DFT results

1. BeCd3TeS3 [No. 160], using the BeHg3TeS3 cell parameters: evGW0@r2SCAN theoretical energy gap 2.23 eV
2. Nb3GeO6 [No. 182]: HSE theoretical energy gap 0.00 eV
3. Cs3Sb2Br9 [No. 164]: r2SCAN+rVV10 (remark: without LO-TO splitting) ω_max(Γ) 210 cm-1; vs experiment: highest zone-centre phonon 210.9 cm⁻¹ (trigonal layered halide perovskite, powder, Raman scattering)
4. CsV2S2O [P4/mmm]: GGA-PBEsol volume per atom 18.6 Å^3/atom